First-principles data

Crystal & Space group & Theory & Result & expt. \\
\hline
Si2N2O & Cmc21 & GGA-PBEsol & frequency of the lowest Γ-point optical mode (negative values denote imaginary frequencies) 178.7 1/cm; isotropically averaged linear thermal expansion coefficient (TEC) at room temperature 1.438 ppm/°C; Grüneisen parameter at room temperature 0.279; C$_p$(300 K) 69.65 J/(mol K); entropy at 298.15 K 53.95 J/(mol K) & linear thermal expansion coefficient 2.86 10⁻⁶/K (polycrystal, 100% dense, 293 to 473 K, differential dilatometry), standard entropy 44.26 J/(mol K) (sinoite, 298.15 K) \\
SrMnS$_2$O$_8$ & R-3, no. 148 & r²SCAN+U & vib. entropy (50 K) 19 J/(mol K); vib. entropy (100 K) 71 J/(mol K); vib. entropy (200 K) 162 J/(mol K); vib. entropy (298 K) 233 J/(mol K); vib. entropy (600 K) 395 J/(mol K); vib. entropy (1000 K) 533 J/(mol K) & - \\